Calculated properties

* GaAlAsP (space group R3m, rhombohedral): r2SCAN meta-GGA EFG Vzz (Ga) 0.56 ×10²¹ V/m², electric field gradient asymmetry η at the gallium nucleus 0.00, Ga NQCC (absolute value) 2.34 MHz, highest-frequency Ga NQR line 1.17 MHz, EFG Vzz (Al) -0.26 ×10²¹ V/m², electric field gradient asymmetry η at the aluminum nucleus 0.00
* Ca₆P₃O (space group Cmc2₁, orthorhombic): r2SCAN+rVV10 saturation magnetic polarisation Js 0.035 T, spin polarization P at the Fermi energy 28 %
* SnSi7Ge8 (space group P-4m2), Pb substituting for Si (site 3 of 4), 1 in 14: rev-vdW-DF2 (remark: doubtful: it includes the strain energy of another functional's geometry) energy of substitution 0.9 eV
* Na2AgRuF8 (space group Cmmm): r2SCAN meta-GGA NN Ru–F separation 1.89 Å, NN Ag–F separation 2.03 Å, NN Na–F separation 2.21 Å
* In3BN3P (space group P3m1), -2% biaxial strain in the (11-20) plane: DFT (PBEsol) lowest optical phonon frequency at Γ (imaginary shown as negative) 52.97 cm-1
* lutetia (space group Ia3̄, cubic), V_Lu migration, ion charge: 3, path: the easiest: r2SCAN on a learned potential's paths migration barrier 2.46 eV
* NaBa₂Cu₃S₅ (space group C2/m, monoclinic): r2SCAN+D4 volume per atom 21 Å³/atom; vs measured: volume = 21.12 Å³/atom (150 K, diffraction)
* GdCoAl₄Si₂ (space group P4/mmm, tetragonal): r2SCAN meta-GGA formation energy -0.4 eV/atom
* B11 TiAu: r2SCAN meta-GGA F_vib including zero-point energy at 50 K 29 meV/atom, F_vib including zero-point energy at 100 K 25 meV/atom, F_vib including zero-point energy at 200 K 4 meV/atom, F_vib including zero-point energy at 298 K -27 meV/atom, F_vib including zero-point energy at 600 K -167 meV/atom, F_vib including zero-point energy at 1000 K -412 meV/atom
* Ag₃BrCl₃ (space group P2₁/m, monoclinic): r2SCAN+rVV10 unscreened free-carrier plasma energy ħω_p 2.09 eV, unscreened plasma energy (minimum over polarisation directions) 0.77 eV, first (lowest) plasmon energy 1.93 eV, width of the transparent window on the high-energy side of the plasmon 2.49 eV, solar absorptance αs (opaque) 65 %, visible light transmission (VLT) through a 10 nm film 96 %
* vertical PtSe₂/SnS₂ heterostructure of monolayers: r2SCAN+rVV10 interlayer adhesion energy 13.2 meV/Å², interlayer distance d 3.45 Å, interface dipole 0.0370 eV
* Al₃Te₅ (space group P2₁, monoclinic), (011) face: r2SCAN meta-GGA (remark: may be polar) specific surface energy 0.2 J m⁻²
* TlCuGaF₆ (space group C2, monoclinic): r2SCAN meta-GGA NN Ga–F separation 1.85 Å, NN Cu–F separation 1.93 Å, NN Tl–F separation 2.72 Å
* Co₃PtNi₄ (space group Cm, monoclinic): HISS net spin moment 1.2 μB per atom
* RbKNa2Se2 (space group P4mm): r2SCAN meta-GGA static εr 8
* SrAg₂SeTe (space group P3m1, trigonal), -3% biaxial strain parallel to (101̄0): PET-OMAD-S (machine-learned potential) strain-induced change in total energy 10.88 meV/atom, average in-plane normal stress (+ tensile, − compressive) -2.263 GPa